Simulation summary

## PtNi2Ge3 [P4/mmm, #123]
DFT (LDA) results
bulk modulus: 166 GPa

## BiSn4Te2Se [P2/m, #10]
r2SCAN+rVV10 results
bulk modulus: 51 GPa

## half-Heusler ZrCoAs
DFT (r2SCAN) results
bulk modulus: 163 GPa

## Y10Pt5Sn [P4/nbm, #125]
DFT (r2SCAN) results
bulk modulus: 74 GPa

## johannsenite (CaMnSi2O6)
r2SCAN+U results
bulk modulus: 106 GPa
expt.: bulk modulus = 97.3 GPa (single crystal, high-pressure single-crystal X-ray diffraction)

## YCo6P4 [P-6m2, #187]
DFT (r2SCAN) results
bulk modulus: 200 GPa

## Mo2Ru5SiB2 [P4/mbm]
DFT (r2SCAN) results
bulk modulus: 317 GPa

## Fe2P2O7·2H2O [P2_1/c, #14]
r2SCAN+U results
bulk modulus: 64 GPa

## Mg2CoRhSb2 [Ibam, #72]
DFT (r2SCAN) results
bulk modulus: 84 GPa

## B2ONH [C2/m, #12]
r2SCAN+rVV10 results
bulk modulus: 46 GPa

## CaRh3ZnSi [P-6m2, #187]
DFT (r2SCAN) results
bulk modulus: 144 GPa

## Ba3Al2 [Cmmm]
DFT (r2SCAN) results
bulk modulus: 18 GPa

## InGaSeTe [P3m1, #156]
rVV10 results
bulk modulus: 27 GPa

## BaCuO2 [Cmcm, #63]
DFT (r2SCAN) results
bulk modulus: 88 GPa
expt.: BaCuO2 (Im-3m): bulk modulus = 114 GPa

## CsCl-type CoGa, no spin
DFT (r2SCAN) results
bulk modulus: 204 GPa

## CdTiN2 [Pna21]
DFT (r2SCAN) results
bulk modulus: 150 GPa

## Ca6N3H2Br [P-3m1, #164]
DFT (r2SCAN) results
bulk modulus: 57 GPa

## ZnAl6SiP8 [P3m1, #156]
DFT (r2SCAN) results
bulk modulus: 89 GPa

## Sc3Re2Si3 [Cmcm, #63]
DFT (r2SCAN) results
bulk modulus: 122 GPa

## GaAl3InBAs6 [Cm]
PET-OMat-S+D3(BJ) (machine-learned potential) results
bulk modulus: 73 GPa

## Hf5Co8Rh2In5 [I4/m, #87]
DFT (r2SCAN) results
bulk modulus: 152 GPa

## CaTeO4 [Pbcn, #60]
DFT (r2SCAN) results
bulk modulus: 95 GPa

## Sc5ZrNi4 [P4/mmm, #123]
DFT (r2SCAN) results
bulk modulus: 101 GPa

## SrZn4Ge3 [P4/mmm]
DFT (r2SCAN) results
bulk modulus: 67 GPa

## CaSi2B2O8 [P-1, #2]
DFT (r2SCAN) results
bulk modulus: 169 GPa
expt.: CaSi2B2O8 (danburite, Pnma): bulk modulus = 113.6 GPa (single crystal, isothermal, K' fixed at 4, single-crystal X-ray diffraction)

## Sr6C [Pnma]
r2SCAN+D3 results
bulk modulus: 15 GPa

## FeWN2 [P6_3/mmc, #194]
DFT (r2SCAN) results
bulk modulus: 296 GPa

## SrMgAg2 [Pnma, #62]
r2SCAN+rVV10 results
bulk modulus: 41 GPa

## Y2Ni3InGe4 [P-4m2, #115]
MACE-MPA-0 (machine-learned potential) results
bulk modulus: 103 GPa

## Mn2Ni3Zn [P4/mmm, #123]
DFT (r2SCAN) results
bulk modulus: 158 GPa

## CuAl2Se3Cl [Cm]
DFT-PBEsol results
bulk modulus: 34 GPa

## YAg4 [I4/m]
DFT (r2SCAN) results
bulk modulus: 90 GPa